Q: What does r²SCAN give for SrPdAl2 in Cmcm (remark: metallic, and in good metals electrons carry most of the heat)?
A: The Pugh's ratio B/G is 1.65, the longitudinal wave velocity is 4.75 km s⁻¹, the speed of sound (transverse waves) is 2.75 km s⁻¹, the Debye sound velocity vD is 3.05 km s⁻¹, the Debye temperature TD is 322 K and the minimum lattice contribution to the thermal conductivity is 0.72 W m-1 K-1.

Q: What does r2SCAN+U give for Sr3MnHf2O9 in P-3m1?
A: The Pugh's ratio B/G is 1.61, the longitudinal wave velocity is 6.78 km s⁻¹, the speed of sound (transverse waves) is 3.95 km s⁻¹, the Debye sound velocity vD is 4.38 km s⁻¹, the Debye temperature TD is 558 K and the minimum lattice contribution to the thermal conductivity is 1.5 W m-1 K-1.

Task: estimate the r2SCAN+rVV10 result for C₅H₇N₂O₃PZn in #14.
Answer: Pugh's ratio B/G 2.00, longitudinal wave velocity 3.81 km s⁻¹, speed of sound (transverse waves) 2.09 km s⁻¹, Debye sound velocity vD 2.33 km s⁻¹, Debye temperature TD 326 K and minimum lattice contribution to the thermal conductivity 0.98 W m-1 K-1

Task: estimate the r²SCAN result for HfZr2RhAu2Al3 in Amm2 (remark: metallic, and in good metals electrons carry most of the heat).
Answer: Pugh's ratio B/G 2.10, longitudinal wave velocity 5.09 km s⁻¹, speed of sound (transverse waves) 2.75 km s⁻¹, Debye sound velocity vD 3.07 km s⁻¹, Debye temperature TD 349 K and minimum lattice contribution to the thermal conductivity 0.86 W m-1 K-1

Q: What does r2SCAN+rVV10 give for Mg₂Ga₂Te₂S₃ in #164?
A: The Pugh's ratio B/G is 1.63, the longitudinal wave velocity is 4.02 km s⁻¹, the speed of sound (transverse waves) is 2.33 km s⁻¹, the Debye sound velocity vD is 2.59 km s⁻¹, the Debye temperature TD is 268 K and the minimum lattice contribution to the thermal conductivity is 0.58 W m-1 K-1.

Task: estimate the r²SCAN result for Sc₅Co₄Sn intermetallic in #123 (remark: metallic, and in good metals electrons carry most of the heat).
Answer: Pugh's ratio B/G 1.63, longitudinal wave velocity 5.44 km s⁻¹, speed of sound (transverse waves) 3.16 km s⁻¹, Debye sound velocity vD 3.51 km s⁻¹, Debye temperature TD 406 K and minimum lattice contribution to the thermal conductivity 0.99 W m-1 K-1

Task: estimate the r²SCAN result for Mn6GaAl in P4/mmm (remark: metallic, and in good metals electrons carry most of the heat).
Answer: Pugh's ratio B/G 1.49, longitudinal wave velocity 5.01 km s⁻¹, speed of sound (transverse waves) 2.98 km s⁻¹, Debye sound velocity vD 3.30 km s⁻¹, Debye temperature TD 406 K and minimum lattice contribution to the thermal conductivity 1.0 W m-1 K-1

Q: What does r²SCAN give for the titanium tantalum carbide Ti₅TaC₃ in #12 (remark: metallic, and in good metals electrons carry most of the heat)?
A: The Pugh's ratio B/G is 1.68, the longitudinal wave velocity is 7.65 km s⁻¹, the speed of sound (transverse waves) is 4.41 km s⁻¹, the Debye sound velocity vD is 4.89 km s⁻¹, the Debye temperature TD is 615 K and the minimum lattice contribution to the thermal conductivity is 1.6 W m-1 K-1.

Task: estimate the r²SCAN result for Au2Al2Bi in I4/mmm (remark: metallic, and in good metals electrons carry most of the heat).
Answer: Pugh's ratio B/G 3.12, longitudinal wave velocity 3.59 km s⁻¹, speed of sound (transverse waves) 1.70 km s⁻¹, Debye sound velocity vD 1.91 km s⁻¹, Debye temperature TD 209 K and minimum lattice contribution to the thermal conductivity 0.53 W m-1 K-1

Q: What does r²SCAN give for Hf2NiAsP in P63/mmc (remark: metallic, and in good metals electrons carry most of the heat)?
A: The Pugh's ratio B/G is 2.04, the longitudinal wave velocity is 5.07 km s⁻¹, the speed of sound (transverse waves) is 2.76 km s⁻¹, the Debye sound velocity vD is 3.08 km s⁻¹, the Debye temperature TD is 361 K and the minimum lattice contribution to the thermal conductivity is 0.92 W m-1 K-1.

Q: What does r²SCAN give for the sodium uranium titanium oxide Na₂UTiO₆ in #146?
A: The Pugh's ratio B/G is 2.80, the longitudinal wave velocity is 4.67 km s⁻¹, the speed of sound (transverse waves) is 2.30 km s⁻¹, the Debye sound velocity vD is 2.58 km s⁻¹, the Debye temperature TD is 324 K and the minimum lattice contribution to the thermal conductivity is 0.92 W m-1 K-1.

Q: What does r²SCAN give for Y₂PdGa₂ intermetallic in #12 (remark: metallic, and in good metals electrons carry most of the heat)?
A: The Pugh's ratio B/G is 2.20, the longitudinal wave velocity is 4.61 km s⁻¹, the speed of sound (transverse waves) is 2.45 km s⁻¹, the Debye sound velocity vD is 2.74 km s⁻¹, the Debye temperature TD is 294 K and the minimum lattice contribution to the thermal conductivity is 0.69 W m-1 K-1.

Q: What does r²SCAN give for Ag₇Ga intermetallic in #225 (remark: metallic, and in good metals electrons carry most of the heat)?
A: The Pugh's ratio B/G is 3.53, the longitudinal wave velocity is 3.76 km s⁻¹, the speed of sound (transverse waves) is 1.71 km s⁻¹, the Debye sound velocity vD is 1.92 km s⁻¹, the Debye temperature TD is 223 K and the minimum lattice contribution to the thermal conductivity is 0.60 W m-1 K-1.

Q: What does r²SCAN give for Y₂NiRhAl₄ intermetallic in #38 (remark: metallic, and in good metals electrons carry most of the heat)?
A: The Pugh's ratio B/G is 1.82, the longitudinal wave velocity is 5.75 km s⁻¹, the speed of sound (transverse waves) is 3.24 km s⁻¹, the Debye sound velocity vD is 3.60 km s⁻¹, the Debye temperature TD is 407 K and the minimum lattice contribution to the thermal conductivity is 0.98 W m-1 K-1.

Q: What does r²SCAN give for Hf₂Rh₃Sn intermetallic in #164 (remark: metallic, and in good metals electrons carry most of the heat)?
A: The Pugh's ratio B/G is 6.59, the longitudinal wave velocity is 4.13 km s⁻¹, the speed of sound (transverse waves) is 1.47 km s⁻¹, the Debye sound velocity vD is 1.67 km s⁻¹, the Debye temperature TD is 192 K and the minimum lattice contribution to the thermal conductivity is 0.59 W m-1 K-1.

Q: What does r²SCAN give for the hafnium zirconium carbide Hf₄ZrC₅ in #87 (remark: metallic, and in good metals electrons carry most of the heat)?
A: The Pugh's ratio B/G is 1.28, the longitudinal wave velocity is 6.59 km s⁻¹, the speed of sound (transverse waves) is 4.07 km s⁻¹, the Debye sound velocity vD is 4.49 km s⁻¹, the Debye temperature TD is 575 K and the minimum lattice contribution to the thermal conductivity is 1.5 W m-1 K-1.

Q: What does r²SCAN give for FeNi₈ intermetallic in #139 (remark: metallic, and in good metals electrons carry most of the heat)?
A: The Pugh's ratio B/G is 2.02, the longitudinal wave velocity is 6.31 km s⁻¹, the speed of sound (transverse waves) is 3.45 km s⁻¹, the Debye sound velocity vD is 3.84 km s⁻¹, the Debye temperature TD is 521 K and the minimum lattice contribution to the thermal conductivity is 1.5 W m-1 K-1.

Q: What does r2SCAN+rVV10 give for Cs2Li3I5 in C2/m?
A: The Pugh's ratio B/G is 1.99, the longitudinal wave velocity is 2.42 km s⁻¹, the speed of sound (transverse waves) is 1.33 km s⁻¹, the Debye sound velocity vD is 1.48 km s⁻¹, the Debye temperature TD is 131 K and the minimum lattice contribution to the thermal conductivity is 0.25 W m-1 K-1.

Task: estimate the r²SCAN result for the barium palladium phosphide BaPdP in #198 (remark: metallic, and in good metals electrons carry most of the heat).
Answer: Pugh's ratio B/G 2.77, longitudinal wave velocity 4.12 km s⁻¹, speed of sound (transverse waves) 2.03 km s⁻¹, Debye sound velocity vD 2.28 km s⁻¹, Debye temperature TD 236 K and minimum lattice contribution to the thermal conductivity 0.55 W m-1 K-1

Q: What does r²SCAN give for Cs4KLiGa2F12 in R-3m?
A: The Pugh's ratio B/G is 2.18, the longitudinal wave velocity is 3.60 km s⁻¹, the speed of sound (transverse waves) is 1.92 km s⁻¹, the Debye sound velocity vD is 2.15 km s⁻¹, the Debye temperature TD is 246 K and the minimum lattice contribution to the thermal conductivity is 0.61 W m-1 K-1.

Q: What does r2SCAN+rVV10 give for the cesium yttrium cadmium selenide CsYCdSe₃ in #63?
A: The Pugh's ratio B/G is 1.51, the longitudinal wave velocity is 3.18 km s⁻¹, the speed of sound (transverse waves) is 1.88 km s⁻¹, the Debye sound velocity vD is 2.09 km s⁻¹, the Debye temperature TD is 198 K and the minimum lattice contribution to the thermal conductivity is 0.39 W m-1 K-1.

Q: What does r²SCAN give for Ca₅YAg₆ intermetallic in #65 (remark: metallic, and in good metals electrons carry most of the heat)?
A: The Pugh's ratio B/G is 2.33, the longitudinal wave velocity is 3.64 km s⁻¹, the speed of sound (transverse waves) is 1.90 km s⁻¹, the Debye sound velocity vD is 2.13 km s⁻¹, the Debye temperature TD is 217 K and the minimum lattice contribution to the thermal conductivity is 0.49 W m-1 K-1.

Task: estimate the r²SCAN result for ErRhSn intermetallic in #189 (remark: metallic, and in good metals electrons carry most of the heat).
Answer: Pugh's ratio B/G 2.52, longitudinal wave velocity 4.18 km s⁻¹, speed of sound (transverse waves) 2.13 km s⁻¹, Debye sound velocity vD 2.39 km s⁻¹, Debye temperature TD 260 K and minimum lattice contribution to the thermal conductivity 0.63 W m-1 K-1

Task: estimate the r²SCAN result for the zirconium vanadium aluminum nitride Zr₂V₄Al₃N₃ in #15 (remark: metallic, and in good metals electrons carry most of the heat).
Answer: Pugh's ratio B/G 1.28, longitudinal wave velocity 7.73 km s⁻¹, speed of sound (transverse waves) 4.78 km s⁻¹, Debye sound velocity vD 5.27 km s⁻¹, Debye temperature TD 670 K and minimum lattice contribution to the thermal conductivity 1.8 W m-1 K-1

Task: estimate the r²SCAN result for manganese disulphide in #58 (remark: metallic, and in good metals electrons carry most of the heat).
Answer: Pugh's ratio B/G 2.09, longitudinal wave velocity 5.70 km s⁻¹, speed of sound (transverse waves) 3.08 km s⁻¹, Debye sound velocity vD 3.44 km s⁻¹, Debye temperature TD 395 K and minimum lattice contribution to the thermal conductivity 0.98 W m-1 K-1

Task: estimate the r²SCAN result for Hf₂Co₂In intermetallic in #71 (remark: metallic, and in good metals electrons carry most of the heat).
Answer: Pugh's ratio B/G 2.82, longitudinal wave velocity 4.23 km s⁻¹, speed of sound (transverse waves) 2.08 km s⁻¹, Debye sound velocity vD 2.33 km s⁻¹, Debye temperature TD 271 K and minimum lattice contribution to the thermal conductivity 0.71 W m-1 K-1

Q: What does r2SCAN+rVV10 give for Ba4Si2Te5Se3 in P1?
A: The Pugh's ratio B/G is 2.01, the longitudinal wave velocity is 3.08 km s⁻¹, the speed of sound (transverse waves) is 1.68 km s⁻¹, the Debye sound velocity vD is 1.88 km s⁻¹, the Debye temperature TD is 172 K and the minimum lattice contribution to the thermal conductivity is 0.34 W m-1 K-1.

When ZrRuP (P-62m) is measured, the Debye temperature is 345 K (calorimetric, low-temperature specific heat).
Q: What does r²SCAN give for h-ZrRuP in P-62m (remark: metallic, and in good metals electrons carry most of the heat)?
A: The Pugh's ratio B/G is 2.35, the longitudinal wave velocity is 6.57 km s⁻¹, the speed of sound (transverse waves) is 3.43 km s⁻¹, the Debye sound velocity vD is 3.84 km s⁻¹, the Debye temperature TD is 461 K and the minimum lattice contribution to the thermal conductivity is 1.2 W m-1 K-1.

Q: What does r²SCAN give for the calcium palladium arsenide CaPd₇As₂ in #139 (remark: metallic, and in good metals electrons carry most of the heat)?
A: The Pugh's ratio B/G is 3.59, the longitudinal wave velocity is 4.40 km s⁻¹, the speed of sound (transverse waves) is 1.98 km s⁻¹, the Debye sound velocity vD is 2.24 km s⁻¹, the Debye temperature TD is 259 K and the minimum lattice contribution to the thermal conductivity is 0.71 W m-1 K-1.

Task: estimate the r2SCAN+rVV10 result for W₂SeS₃ in #187.
Answer: Pugh's ratio B/G 1.39, longitudinal wave velocity 3.78 km s⁻¹, speed of sound (transverse waves) 2.29 km s⁻¹, Debye sound velocity vD 2.53 km s⁻¹, Debye temperature TD 283 K and minimum lattice contribution to the thermal conductivity 0.66 W m-1 K-1

Task: estimate the r²SCAN result for the yttrium gallium telluride Y₄Ga₂Te in #122 (remark: metallic, and in good metals electrons carry most of the heat).
Answer: Pugh's ratio B/G 1.72, longitudinal wave velocity 4.38 km s⁻¹, speed of sound (transverse waves) 2.50 km s⁻¹, Debye sound velocity vD 2.78 km s⁻¹, Debye temperature TD 278 K and minimum lattice contribution to the thermal conductivity 0.59 W m-1 K-1

Task: estimate the r²SCAN result for Y₂Ni₂Zn₃ intermetallic in #12 (remark: metallic, and in good metals electrons carry most of the heat).
Answer: Pugh's ratio B/G 2.39, longitudinal wave velocity 4.66 km s⁻¹, speed of sound (transverse waves) 2.41 km s⁻¹, Debye sound velocity vD 2.70 km s⁻¹, Debye temperature TD 312 K and minimum lattice contribution to the thermal conductivity 0.79 W m-1 K-1